DFT results

Formula; Space group; Case; Method; Remark; Result
C13H15FN2O3; P-1; -; HSE06; -; theoretical Eg 3.46 eV
C3Cr2Ta2; C2/m, No. 12; +3% biaxial strain in the (010) plane; SevenNet-l3i5 (machine-learned potential); -; lowest zone-center optical phonon frequency (negative if imaginary) 78.73 1/cm
LiGdW2O8; P2/c; -; r²SCAN; -; splitting between the top valence band and the next same-spin band 0.02 eV
Fe9TaW2; R-3m, No. 166; -; r²SCAN; -; "μ_Ta -0.50 Bohr magnetons; μ_W -0.08 Bohr magnetons"
MnO4Rh2; Fd-3m, No. 227; -; r2SCAN+U; -; "energy above the convex hull 0.0 meV atom⁻¹; density 6.70 g/cm³"
As4Mg; P41212, No. 92; Mg vacancy, in the growth that favours it most; r2SCAN with HSE06 band edges; further charges may be stable; "formation energy E_f of the defect with charge 0 for a Fermi level at the top of the valence band 2.37 eV; formation energy E_f of the defect with charge -1 for a Fermi level at the top of the valence band 2.53 eV; formation energy E_f of the defect with charge -2 for a Fermi level at the top of the valence band 3.02 eV"
Sr2LaF7; P3m1; -; r²SCAN; -; ⟨ħω_LO⟩ 47 meV
BeKO4P; Pna21, No. 33; -; r²SCAN; -; "mean phonon frequency ⟨ω⟩ for K atoms 121 1/cm; mean phonon frequency ⟨ω⟩ for Be atoms 665 1/cm; mean phonon frequency ⟨ω⟩ for P atoms 662 1/cm; mean phonon frequency ⟨ω⟩ for O atoms 526 1/cm"
Ca2Lu2Si2O9; P21/c; -; PBEsol ΔSCF, scaled to measurement; -; predicted lowest Ce³⁺ 4f → 5d excitation energy 3.71 eV
Ga3PdPtRhSc3; P-6, No. 174; -; r²SCAN; -; "electric field gradient Vzz at Pd 16.1 ×10²¹ V/m²; ηQ(Pd) 0.00; modulus of the palladium nuclear quadrupole coupling e²Qq/h 257 MHz; position of the highest-frequency peak in the palladium NQR spectrum 77.2 MHz; electric field gradient Vzz at Ga 4.73 ×10²¹ V/m²; ηQ(Ga) 0.15"
In3MgRh3; R-3m, No. 166; -; r²SCAN; -; "electric field gradient Vzz at In 15.8 ×10²¹ V/m²; ηQ(In) 0.27; modulus of the indium nuclear quadrupole coupling e²Qq/h 294 MHz; position of the highest-frequency peak in the indium NQR spectrum 48.8 MHz"
cristobalite-like GeSe2; I-42d, No. 122; Ga incorporated on the Ge sublattice; r2SCAN+rVV10 with HSE06 band edges; -; "(0/-1) acceptor level above the valence band 0.41 eV; (0/-1) acceptor level below the conduction band 1.96 eV"
2H-AlCuO2(10-10) surface; -; 12.3 Å film; PBEsol; -; valence band maximum below the vacuum level 4.89 eV
BaYAgF6; P-31c; -; HSE06; -; "high-frequency dielectric constant 2.10; refractive index n 1.45; refractive index anisotropy (Δn) 0.029; normal-incidence reflectivity from ε∞ 0.034; electronic dipole polarizability 11.2 Å³ per formula unit"
As2HgK2Rb2; R-3m, No. 166; -; r2SCAN+rVV10; -; splitting of the top two valence bands 0.02 eV
CaRuPdSi2; I-4m2; -; r²SCAN; -; ρλ along the worst axis 18.4 ×10⁻¹⁶ Ω m²
AlGeO3(10-10) surface; P-31m, No. 162; 4.2 Å film; MS-PBEl; doubtful: it includes the strain energy of another functional's geometry; surface energy σ 1.27 J m⁻²
Li2Sr2Ge3; Cmcm; -; r²SCAN; -; "L* 64; colour parameter a* -1; color parameter b* -8; metric chroma C*ab 8"
RbS2SeTi; P-1, No. 2; -; r2SCAN+rVV10; -; "modulus of the titanium nuclear quadrupole coupling e²Qq/h 18.4 MHz; position of the highest-frequency peak in the titanium NQR spectrum 3.79 MHz; electric field gradient Vzz at Se 49.8 ×10²¹ V/m²; ηQ(Se) 0.23"
Rb2NaGeBr5; Cmc21; -; HSE06; -; "theoretical minimum vertical gap between the valence and conduction bands 3.30 eV; theoretical band gap with SOC 2.92 eV"
CaClHO; P63mc, No. 186; -; r²SCAN; -; "high-frequency dielectric constant 2.77; ionic contribution to the dielectric constant 3.94; refractive index n 1.66; refractive index anisotropy (Δn) 0.019; normal-incidence reflectivity from ε∞ 0.062; electronic dipole polarizability 5.62 Å³ per formula unit"
ThCr2Si2-type As2BaCo2; I4/mmm, No. 139; -; r2SCAN+DMFT at 600 K with no U on the anions and a fixed double counting, paramagnetic, from the conductivity under 0.5 eV; -; plasma energy ħω_p from σ1(ω) below 0.5 eV in dynamical mean-field theory 3.83 eV
Bi2GaPd3; Cmc21, No. 36; -; r²SCAN; -; DOS at EF with SOC 0.31 per eV per atom
LuCuThS4; P4122; (101) surface; r²SCAN; -; surface energy σ 0.70 J m⁻²
Al3CoNiRu; P4mm, No. 99; -; LDA; -; DOS near EF (about ±0.2 eV) 0.401 states/eV per atom
InP; -; vacancy–vacancy defect pair (V(In)–V(P)); HSE06; "v_In(0) can rearrange into a lower defect; the host may rearrange around v_In(0); v_In can rearrange into a lower defect"; binding energy for V(In)^{0} + V(P)^{+1} ⇌ (V(In)-V(P))^{+1} (positive if bound) 2.05 eV
AlC6Cs2MnN6; Fm-3m, No. 225; -; r2SCAN+rVV10; -; B0 87 GPa
SnTi2Zn; I-4m2, No. 119; -; r²SCAN; without LO-TO splitting; highest phonon wavenumber at q = 0 (without LO–TO splitting) 278 1/cm
EuGe2Ir; Cmcm, No. 63; -; r²SCAN; -; "electric field gradient Vzz at Eu 4.86 ×10²¹ V/m²; modulus of the europium nuclear quadrupole coupling e²Qq/h 106 MHz; position of the highest-frequency peak in the europium NQR spectrum 31.7 MHz"
PdAu4Zn; C2/m; -; r²SCAN; -; formation energy -0.18 eV/atom
Cs2MgH4; I4/mmm; -; PBEsol; -; ε(0) 8.8
Pt3Se8V2; Pbam, No. 55; -; r²SCAN; -; "energy above the convex hull 56 meV atom⁻¹; energy of cohesion 4.19 eV/atom; density 7.66 g/cm³; formation energy with SOC -0.598 eV/atom"